Laboratory data

Experiments find that MgSO3(H2O)6 (hexagonal, R3, hexagonal axes, 69 atoms per cell) has a cell volume V of 614.3 Å³.

Experiment gives AlF3 (P321, Z = 3, diffraction) a cell volume V of 131.6 Å³.

Experiment gives Sm (rhombohedral, R-3m, hexagonal axes, 9 atoms per cell) a cell volume V of 299.1 Å³.

Experiment gives Ni10P3Sn (P-3m1, Z = 3) a cell volume V of 490.7 Å³.

Experiment gives NaFeF4 (P21/c, 24 atoms per cell, diffraction) a cell volume V of 311.8 Å³.

Experiments find that DyNiGe (Pnma, 12 atoms per cell, 12 K, neutron powder diffraction) has a cell volume V of 207.3 Å³.

Experiments find that CuC3N4H5S (P21/c, Z = 4, 296 K, diffraction) has a cell volume V of 590 Å³.

Experiments find that NH6SiC3OF5 (Pnma, Z = 4, 150 K, diffraction) has a cell volume V of 794.6 Å³.

Experiments find that Be2Cu (C15 (Cu2Mg type), Fd-3m, Z = 8) has a cell volume V of 209.6 Å³.

Experiments find that LaSO (Cmce, 24 atoms per cell, diffraction) has a cell volume V of 466.4 Å³.

Experiments find that LiLuO2 (tetragonal, I41/amd, Z = 4, powder) has a cell volume V of 189.1 Å³.

Experiments find that FePO4 (P3121, Z = 3, 173 K, diffraction) has a cell volume V of 245.2 Å³.

Experiment gives Ni (fcc, Fm-3m, 4 atoms per cell, 298 K) a cell volume V of 43.61 Å³.

Experiments find that CoH9C4NO6 (Pnma, Z = 4, 100 K, diffraction) has a cell volume V of 781.2 Å³.

Experiment gives AlAs (cubic, F-43m, Z = 4, 300 K) a cell volume V of 181.4 Å³.

Experiments find that MnSiO3 (P21/c, 40 atoms per cell, diffraction) has a cell volume V of 455.6 Å³.